First-principles data

| formula | space group | case | method | remark | result | experiment |
|---|---|---|---|---|---|---|
| SrAl2O4 | P21 | (001) surface, atoms: as cut | r2SCAN+rVV10 | from the mean of two faces 1.7 eV apart | surface semilocal ionisation energy 5.24 eV; surface semilocal electron affinity 0.35 eV | - |
| Ti2TaGaC2 | P63/mmc | - | r2SCAN | - | elastic constant (C11) 366 GPa; elastic constant (C12) 95.2 GPa; elastic constant (C13) 110 GPa; elastic constant (C33) 305 GPa; elastic constant (C44) 139 GPa | - |
| rhombohedral Sr₃P₂O₈(0001)/rhombohedral Ba₃P₂O₈(0001) interface | - | - | r2SCAN+rVV10 | - | work of separation 1.33 J/m²; shortest distance across 2.75 Å; interface dipole 0.192 eV | - |
| tetragonal K₃CmF₈ | I4/mmm | - | r2SCAN shifted to the HSE06 gap | - | refractive index at 589 nm (across c) 1.80; refractive index at 589 nm (along c) 1.24 | - |
| (1 0 -1) monoclinic Fe₈Co₂Ga surface | C2/m | - | r2SCAN | - | surface energy 2.29 J/m2 | - |
| trigonal Ba₃SrNb₂O₉ | P-3m1 | O-site As (6-fold site), 1 in every 18 substituted | MACE-MPA-0 (machine-learned potential) | - | substitution energy 6.04 eV | - |
| rhombohedral Cs₄RbCuSb₂ | R-3m | +2% strain along the [1-100] axis, no transverse cell relaxation | HSE06 | - | theoretical smallest direct gap 1.424 eV; energy relative to the unstrained cell 1.169 meV/atom; uniaxial stress, positive in tension 0.405 GPa | - |
| tetragonal K₂TeO₂F₄ | I4/m | - | PBEsol | without LO-TO splitting | highest zone-center phonon frequency 812 cm-1 | - |
| monoclinic PtAuZn | P2/m | - | r2SCAN | - | electrons per atom (filled shells, Pt 5d) 9.3; band centre from the Fermi level (filled shells, Pt 5d) -3.11 eV; electrons per atom (filled shells, Au 5d) 9.7; band centre from the Fermi level (filled shells, Au 5d) -4.80 eV; electrons per atom (filled shells, Zn 3d) 10; band centre from the Fermi level (filled shells, Zn 3d) -7.44 eV | - |
| monoclinic K₂Co₃F₈ | C2/m | - | r2SCAN+U | - | effective density of valence states at 300 K 7.3e+20 per cm³; distance to the next valence band of its spin 0.01 eV; distance to the valence top of the other spin 0.68 eV | - |
| rhombohedral HgZn₃Se₂Te₂ | R3m | - | HSEsol | - | theoretical band gap 0.44 eV | - |
| Cd2ZnO3 | Imm2 | - | r2SCAN | - | mean Bader basin volume (Cd) 17.1 Å³; mean Bader basin volume (Zn) 11.1 Å³; mean Bader basin volume (O) 14.2 Å³ | - |
| (10-14) rhombohedral MgTiN₂ surface | R-3m | outermost layer MgTiN₂, subsurface MgTiN₂, from the bulk band edges | HSE06 | - | surface electron affinity 3.27 eV | - |
| orthorhombic Sr₃Pt₄As₄ | Pmmm | - | r2SCAN | - | states at the Fermi level per eV per atom of its element (Sr 4d) 0.19; states at the Fermi level per eV per atom of its element (Pt 5d) 0.53; states at the Fermi level per eV per atom of its element (As 4s) 0.028; states at the Fermi level per eV per atom of its element (As 4p) 0.34 | - |
| orthorhombic Ag₂MnGeTe₄ | Pmn2₁ | - | r2SCAN+rVV10 | - | sizes of spin moments (with spin-orbit coupling, Mn) 4.33 μB | - |
| tetragonal CaNiSi₃ | I4mm | - | r2SCAN | - | mean Bader basin volume (Ca) 12.6 Å³; mean Bader basin volume (Ni) 15.8 Å³; mean Bader basin volume (Si) 17.1 Å³ | - |
| trigonal EuMn₂O₈ | P-3m1 | - | r2SCAN+rVV10 | - | unscreened plasma energy of free electrons 0.85 eV; lowest plasmon 7.70 eV; sunlight absorbed by an opaque piece 78 %; daylight through a 10 nm film 64 %; width of hyperbolic range 0.00 eV; mean interband ε2 from 800 to 2500 nm 3.1 | - |
| monoclinic Ti₂PtSe₆ | C2/m | under an applied pressure of 6 GPa | r2SCAN+D3(BJ) | - | density of states within about 0.2 eV of the Fermi level 0.132 states/eV per atom | - |
| (0 0 1) monoclinic C₁₆H₃₆Ag₂N₄O₅ surface | C2 | outermost layer H, subsurface H, CH, CH (out of CH₂) and H | r2SCAN+rVV10 | - | tensile surface stress averaged over directions 0.0 N/m | - |
| Cs2SeCl4Br2 | I4/mmm | - | DSH | - | theoretical smallest direct gap 4.270 eV | - |
| tetragonal Fe₁₄InSi | P4/mmm | - | r2SCAN | - | formation energy 0.06 eV/atom | - |
| cubic Cu | Fm-3m | - | r2SCAN | - | elastic constant C44 91.83 GPa; Poisson's ratio (Hill average) 0.343; longitudinal speed of sound in a polycrystal 5.104 km/s; transverse speed of sound in a polycrystal 2.495 km/s; elastic Debye temperature 370.1 K | C44 = 75.1 GPa (A1, single crystal, 298 K, adiabatic), Poisson's ratio = 0.343 (A1 (fcc)), longitudinal speed of sound = 5.01 km/s (298 K), transverse speed of sound = 2325 m/s (293 K), Debye temperature = 330 K (single crystal, from elastic constants, from literature single-crystal elastic constants) |
| orthorhombic Zn₂SnSiN₄ | Pmn2₁ | Si-site P | HSE06 | - | transition level above valence band (+1/0) 2.52 eV; transition level below conduction band (+1/0) 0.03 eV | - |
| rhombohedral WNbV₂C₃ | R3m | - | r2SCAN | - | volume 10.8 Å³/atom | - |
| rhombohedral Mg₂GaNbO₆ | R3 | - | r2SCAN | - | density 4.85 g/cm³; energy above competing phases 44 meV/atom; cohesive energy 5.72 eV/atom | - |
| triclinic USe₂O₇ | P-1 | - | r2SCAN+rVV10 shifted to the HSE06 gap | - | refractive index at 589 nm (at 41° from b) 1.84; refractive index at 589 nm (nearly perpendicular to the ab plane) 1.88; refractive index at 589 nm (at 37° from a) 1.92 | - |
| amorphous Ge37S38Te25 | - | - | r2SCAN with HSE06's shift | a learned potential made the glass | refractive index at 1550 nm 3.076 | - |
| monoclinic WO₂F | C2/c | - | r2SCAN+U | - | vibrational free energy (50 K) 65 meV/atom; vibrational free energy (100 K) 63 meV/atom; vibrational free energy (200 K) 53 meV/atom; vibrational free energy (298 K) 35 meV/atom; vibrational free energy (600 K) -57 meV/atom; vibrational free energy (1000 K) -233 meV/atom | - |
| tetragonal Ni₂PtZn | I4/mmm | - | r2SCAN | - | magnetisation 0.32 T; spin polarisation at Fermi level -62 % | - |
| Li2ZnGeO4 | Pmn21 | electrons | HSE06 + spin-orbit coupling | - | Seebeck coefficient at 600 K (doping 1e+18 per cm³) -467 μV/K; Seebeck coefficient at 600 K (doping 1e+19 per cm³) -272 μV/K; Seebeck coefficient at 600 K (doping 1e+20 per cm³) -106 μV/K | - |
| yavapaiite-type BaGe(PO₄)₂ | - | - | r2SCAN + spin-orbit coupling | - | valence spin splitting 0.00 meV; valence spin splitting coefficient α 0.00 eV Å; conduction spin splitting 0.00 meV; conduction spin splitting coefficient α 0.00 eV Å | - |
| a-GeSiSe (atomic ratio Ge:Si:Se = 44:22:34) | - | - | r2SCAN+rVV10 | a learned potential made the glass | density 4.392 g/cm³; Young's modulus 53.431 GPa; mean coordination 3.333; mean bond length 2.425 Å; formation energy -0.041 eV/atom | - |